DFT results

Mg3Pd4As in R-3m | r²SCAN | bulk elastic modulus 114 GPa
calcium tin telluride CaSn4Te5 in R-3m | r2SCAN+rVV10 | bulk elastic modulus 46 GPa
manganese gallium ruthenium oxide MnGaRuO6 in P42nm | r2SCAN+U | bulk elastic modulus 232 GPa
La2Hf2O7 pyrochlore | r²SCAN | bulk elastic modulus 175 GPa
titanium palladium antimonide Ti6PdSb2 in P-62m | PET-OMAD-S (machine-learned potential) | bulk elastic modulus 124 GPa
titanium iron cobalt silicide TiFeCoSi in F-43m | r²SCAN | bulk elastic modulus 210 GPa
yttrium ruthenium antimonide YRu2Sb2 in I4/mmm | r²SCAN | bulk elastic modulus 128 GPa
hafnium nitride HfN in P63/mmc | r²SCAN | bulk elastic modulus 278 GPa; vs experimental value: HfN (rock salt, Fm-3m): bulk modulus = 306 GPa (from single-crystal elastic constants)
vanadium gallium carbide V4GaC3 in P63/mmc | r²SCAN | bulk elastic modulus 237 GPa
ruthenium platinum phosphide RuPtP in F-43m | PET-MAD-S 1.6 (machine-learned potential) | bulk elastic modulus 240 GPa
melilite-type Ho2Be2GeO7 | r2SCAN+rVV10 | bulk elastic modulus 174 GPa
montroydite (HgO) in Pnma | r²SCAN | bulk elastic modulus 41 GPa; vs experimental value: bulk modulus = 44 GPa (powder, high-pressure X-ray diffraction)
gamma-Er2Si2O7 | r²SCAN | bulk elastic modulus 152 GPa
MgNi2O3 in Immm | r2SCAN+U | bulk elastic modulus 197 GPa
MgMn2O(PO4)2 in Pnma | r2SCAN+U | bulk elastic modulus 74 GPa
Ti3Ge in Cmcm | r²SCAN | bulk elastic modulus 128 GPa
copper indium oxide Cu2In2O5 in Pna21 | r²SCAN | bulk elastic modulus 145 GPa
TaS2F in Imma | GGA-PBEsol | bulk elastic modulus 96 GPa
potassium oxide KO3 in I4/mcm | r²SCAN | bulk elastic modulus 22 GPa
rock-salt BaO | r2SCAN+rVV10 | bulk elastic modulus 79 GPa; vs experimental value: bulk modulus = 72 GPa (rock salt, 280 K, adiabatic, Hill average of single-crystal constants, ultrasonic pulse)
Sr-Y-Pd-In compound SrYPd2In4 in Amm2 | r²SCAN | bulk elastic modulus 72 GPa
praseodymium bismuth nitride Pr2BiN in P4/nmm | r2SCAN+rVV10 | bulk elastic modulus 67 GPa
silver boride Ag2B in Immm | GGA-PBEsol | bulk elastic modulus 141 GPa
strontium zirconium oxide Sr4Zr4O11 in P1 | r²SCAN | bulk elastic modulus 141 GPa
barium nickel scandium sulfide BaNiScS3 in P-1 | r²SCAN | bulk elastic modulus 62 GPa
BaZr4N5 in C2/m | r²SCAN | bulk elastic modulus 102 GPa
Y2B5 in C2/c | r²SCAN | bulk elastic modulus 131 GPa
barium iridium hydride Ba2IrH5 in I4mm | r²SCAN | bulk elastic modulus 39 GPa
zinc manganese gallium selenide ZnMnGa4Se8 in P-4 | r2SCAN+rVV10 | bulk elastic modulus 44 GPa
strontium titanium oxide Sr3TiO5 in I4/mcm | r²SCAN | bulk elastic modulus 84 GPa
Y4PTe2S in P2/m | r2SCAN+rVV10 | bulk elastic modulus 79 GPa
Cs2NaAu3(CN)6 in P63/mmc | r²SCAN | bulk elastic modulus 16 GPa